Computed values

r2SCAN+rVV10 run on Ba3 O4 Zn1 [Pnma], temperature: 300 finished: lattice thermal conductivity along [001] at 300 K obtained by solving the BTE with r2SCAN force constants = 0.75 W/(m·K)
r2SCAN run on Hf1 N2 Zn1 [R-3m] finished: hole effective mass (harmonic mean over directions) = 0.597 mₑ
r2SCAN+rVV10 run on TlYSiS4 [P212121] finished: calculated lowest direct bandgap including spin-orbit interaction = 2.85 eV
r2SCAN run on Ni2 Rh1 Sb6 [P-31m] finished: ε2^inter(3 eV) = 19, ε2^inter(5 eV) = 6.7
r2SCAN run on Ba2 F1 O3 Sc1(100) surface [I4mm], Ba2 F1 O3 Sc1 termination above Ba2 F1 O3 Sc1, from the bulk band edges finished: surface IP = 4.08 eV
MACE-MPA-0 (machine-learned potential) run on Ba3 Cu2 O6 Sr1 [C2] finished: volume = 16.9 A^3/atom
r2SCAN run on Lu1 O6 Pu2 [Immm] finished: spontaneous magnetization = 0.73 T, spin polarisation at the Fermi level = 100 %
r2SCAN+rVV10 run on film of Pd(100) [Fm-3m] on ZrSi₂(021) [Cmcm] finished: work of separation = 4.26 J m-2, shortest film–substrate distance = 2.21 Å, work function difference (Pd minus ZrSi₂) = 0.307 eV
r2SCAN run on Ag1 Zn1 Zr1 [P-6m2] finished: bulk elastic modulus = 110 GPa
r2SCAN run on Cu2GaAlSe4 [I-4] finished: in-plane (ab) electron effective mass = 0.14 mₑ, electron effective mass along c = 0.13 mₑ
r2SCAN run on Br1 Cl1 Np2 O2 [P4mm] finished: effective mass of holes in the a–b plane = 4.3 mₑ
MS-PBEl run on Y5Ag [P4/mmm], Sc substituting for Y (site 1 of 3), 1 in 20 finished: electronic density of states near the Fermi level (within about 0.4 eV) = 1.483 states/eV per atom
r2SCAN run on Cu6 F11 O1 [P1] finished: Cu 3d PDOS per atom integrated over occupied states = 9.1, Cu 3d-band center vs. EF (occupied states) = -2.32 eV, O 2p PDOS per atom integrated over occupied states = 4.9, O 2p-band center vs. EF (occupied states) = -2.59 eV, F 2p PDOS per atom integrated over occupied states = 5.7, F 2p-band center vs. EF (occupied states) = -4.56 eV
r2SCAN run on C2 Ge1 Sb1 Ta4 [P-6m2] finished: CIELAB lightness L* = 77, CIE 1976 a* coordinate = 3, colour coordinate b* = 3, metric chroma C*ab = 4
r2SCAN run on tetragonal silicon(IV) sulfide [I-42d] finished: bulk elastic modulus = 30 GPa
r2SCAN+rVV10 run on Ca5 Pu1 Te6 [C2/m] finished: spontaneous magnetization = 0.18 T, spin polarisation at the Fermi level = 79 %
r2SCAN run on B2 Mg3 N4 [Ibam] finished: mass density = 1.92 g/cc, E_compound − E_competing phases = 45 meV/atom, cohesive energy Ec = 5.16 eV/atom
r2SCAN run on Ge4 Mg1 Rh1 [I4/mcm] finished: closest Ge–Ge contact distance = 2.57 Å, NN Rh–Ge separation = 2.62 Å, NN Mg–Rh separation = 2.78 Å
r2SCAN+rVV10 run on monolayer ZrS2 on Tl(0001) finished: unrelaxed W_sep = 0.631 J m-2, equilibrium interlayer distance deq = 2.85 Å, work function Φ of the contact = 3.66 eV, vacuum level shift on adding the 2D layer = 1.57 eV
MACE-MPA-0 (machine-learned potential) run on 4H hexagonal elemental silver, under uniaxial strain of -3% in the [0001] direction finished: volume = 17.8 A^3/atom [experiment: unstrained Ag (P63/mmc): volume = 18.04 Å³/atom (diffraction)]
r2SCAN run on Cu2 Sc1 Zn9 [P6/mmm] finished: CIELAB lightness L* = 85, CIE 1976 a* coordinate = 1, colour coordinate b* = 2, metric chroma C*ab = 2
r2SCAN+rVV10 run on a-B₀.₁₈₉C₀.₆₃₂N₀.₁₇₉:H (5 at.% H, mass density 2.467 g cm⁻³) (remark: a learned potential made the glass; this method failed its lab check; its conductivities tend to be low) finished: Allen-Feldman thermal conductivity at 100 K = 0.433 W/(m·K), Allen-Feldman thermal conductivity at 150 K = 0.788 W/(m·K), Allen-Feldman thermal conductivity at 200 K = 1.14 W/(m·K), Allen-Feldman thermal conductivity at 250 K = 1.47 W/(m·K), Allen-Feldman thermal conductivity at 400 K = 2.17 W/(m·K), Allen-Feldman thermal conductivity at 500 K = 2.45 W/(m·K)
r2SCAN run on Eu1 Li1 O2 [Pnma], T/K = 300 finished: phononic part of the thermal conductivity = 3.3 W/(m·K), monoisotopic lattice thermal conductivity = 3.3 W/(m·K), lattice thermal conductivity of a polycrystal with 100 nm grains = 2.4 W/(m·K), thermal diffusivity due to phonons = 1.3 mm²/s, ρc_v = 2.59 MJ/(m³ K), heat-capacity-weighted mean anharmonic linewidth relative to frequency (%) = 7.2
r2SCAN run on Ir3 Rh1 Ta4 [Pmmm] finished: calculated fundamental gap including spin–orbit effects = 0.00 eV
r2SCAN+U run on O4 Ta1 V1 [C2/m] finished: band gap pressure coefficient = -10.9 meV/GPa, calculated dE_g/d ln V = 2.04 eV, calculated change in the smallest direct energy gap per unit volumetric strain = 1.89 eV, volume scaling exponent of the magnetic moment = 0.19, K = 188 GPa
r2SCAN+rVV10 run on Bi2 P1 Sr2 Y2 [I4/mmm] finished: Vzz at the Sr nucleus = -8.04 ×10²¹ V/m², η of the EFG at Sr = 0.00, Sr quadrupolar coupling constant CQ (absolute value) = 59.3 MHz, maximum strontium nuclear quadrupole resonance (NQR) frequency = 9.88 MHz, Vzz at the Y nucleus = -19.1 ×10²¹ V/m², η of the EFG at Y = 0.29
r2SCAN+U+rVV10 run on Ni(NH₃)₂C₂O₄ [C2/c] finished: energy separation to the next valence band of the same spin = 0.33 eV
r2SCAN run on P1 Sb1 Ti2 [P6₃/mmc] finished: mass density = 5.72 g/cc, E_compound − E_competing phases = -62 meV/atom, cohesive energy Ec = 4.83 eV/atom, density of states at the Fermi level = 0.35 per eV per atom
PET-OMAD-S (machine-learned potential) run on Pd7 V1 [I4/mmm], under uniaxial strain of +2% in the [110] direction finished: volume = 14.4 A^3/atom
r2SCAN run on As2 Na1 O8 Pa1 [I-4m2] finished: Pa 6d PDOS per atom integrated over occupied states = 1.5, DOS-weighted average of E − E_VBM over occupied Pa 6d states = -3.43 eV, Pa 5f PDOS per atom integrated over occupied states = 1.4, DOS-weighted average of E − E_VBM over occupied Pa 5f states = -1.90 eV, As 4s PDOS per atom integrated over occupied states = 0.6, DOS-weighted average of E − E_VBM over occupied As 4s states = -7.90 eV
r2SCAN run on Al8 La1 Pd2 [C2/m] finished: N_5d(EF) of La in states/(eV·La atom) = 0.26, N_4f(EF) of La in states/(eV·La atom) = 0.091, N_4d(EF) of Pd in states/(eV·Pd atom) = 0.068, N_3p(EF) of Al in states/(eV·Al atom) = 0.14
r2SCAN with HSE06 band edges run on Mg5 S1 Se4 [Immm], point defect Al_{Mg}, at (0, 0, 0) on Wyckoff site 2a, growth optimized to form this defect (remark: further charges may be stable) finished: formation energy E_f of the defect with charge +1 for a Fermi level at the top of the valence band = -1.21 eV, formation energy E_f of the defect with charge -1 for a Fermi level at the top of the valence band = 4.14 eV